Computed values

Within r²SCAN, NiGe3P4 in I-42m is found to have a volume of 18.8 Å³ per atom. CsLiSe in P4/nmm was studied in r2SCAN+rVV10, where its volume equals 28.3 Å³ per atom. Within SG4, CuAg6Sb2 in P-62m is found to have a volume of 18.8 Å³ per atom. Pt8AsS15 in P2/m was studied in r²SCAN, where its volume equals 20.4 Å³ per atom. Ir2Zn2Ga in P4/mbm was studied in r²SCAN, where its volume equals 15.3 Å³ per atom. Within r²SCAN, cubic double perovskite Sr2AlNbO6 (+0.8% axial strain in the [110] direction) is found to have a volume of 11.9 Å³ per atom. γ-Si3N4 in Fd-3m was studied in HSE, where its volume equals 8.2 Å³ per atom. In experiments on Si3N4 (P63/m), the volume is 10.40 Å³/atom (295 K, diffraction). Within r²SCAN, La2NbAg in P-1 is found to have a volume of 28.2 Å³ per atom. Sr2K2NiO2Te2 in I4/mmm was studied in r²SCAN (remark: not the ground state), where its volume equals 23.6 Å³ per atom. tetragonal TlSe in I4/mcm was studied in r2SCANh, where its volume equals 29.2 Å³ per atom. In experiments on it, the volume is 28.02 Å³/atom (diffraction). CaLaO2 in I41/amd was studied in r²SCAN, where its volume equals 15.6 Å³ per atom. TiCu4 in I4/m was studied in EAM (force field), where its volume equals 12.9 Å³ per atom. Within GGA-PBEsol, Mg5CdSSe5 in P31m is found to have a volume of 25.9 Å³ per atom. Within r²SCAN, Dy4FeGa12 in Im-3m is found to have a volume of 18.2 Å³ per atom. In the lab, Dy4FeGa12 (Im-3m) shows a volume of 18.29 Å³/atom (298 K, diffraction). Within LDA, Rb2N2F in C2/m is found to have a volume of 19.3 Å³ per atom. Within MS0, Nb2VMo in Fm-3m is found to have a volume of 16.1 Å³ per atom. CaGeF6 in P312 was studied in r²SCAN, where its volume equals 13.6 Å³ per atom. Within r2SCAN+U, Ni3VO4(AsO4) in C2/m is found to have a volume of 10.6 Å³ per atom. TiTaMn6 in Pmm2 was studied in r²SCAN, where its volume equals 15.1 Å³ per atom. Sc2Mo in P4/nmm was studied in r2SCAN+rVV10, where its volume equals 21.1 Å³ per atom. Within r²SCAN, UCuGe in P-6m2 is found to have a volume of 19.9 Å³ per atom. DyIrSi3 in I4mm was studied in r²SCAN, where its volume equals 17.0 Å³ per atom. lacunar spinel V4GeSe8 was studied in PET-OMat-S (machine-learned potential), where its volume equals 20.7 Å³ per atom. Within EAM (force field), Ti2Cu3 in I4/mmm (-1% biaxial strain in the (001) plane) (remark: doubtful: it relaxed to a cell whose proportions differ from the given one's by over 8%) is found to have a volume of 14.2 Å³ per atom. Experiment gives unstrained Ti2Cu3 (I4/mmm) a volume of 13.77 Å³/atom (diffraction). Within r²SCAN, KPb2IrO6 in Pnnm is found to have a volume of 15.0 Å³ per atom. Within r²SCAN, MgB2C3 in C2/c is found to have a volume of 9.5 Å³ per atom. Within r²SCAN, Sr2Ti3O8 in C2/m is found to have a volume of 13.3 Å³ per atom. Within r2SCAN+U, MnNb(PO4)2 in P21/m is found to have a volume of 12.4 Å³ per atom. LuPtP in P-6m2 was studied in r²SCAN, where its volume equals 18.2 Å³ per atom. C15 TaCo2 in Fd-3m was studied in MACE-MPA-0 (machine-learned potential), where its volume equals 12.7 Å³ per atom. As measured, it has a volume of 12.59 Å³/atom (diffraction). RuCu2Al3 in P4/mmm was studied in MS1, where its volume equals 13.1 Å³ per atom. alpha-Zr2N2S was studied in r²SCAN, where its volume equals 14.6 Å³ per atom. In the lab, Zr2N2S (P-3m1) shows a volume of 14.43 Å³/atom (diffraction).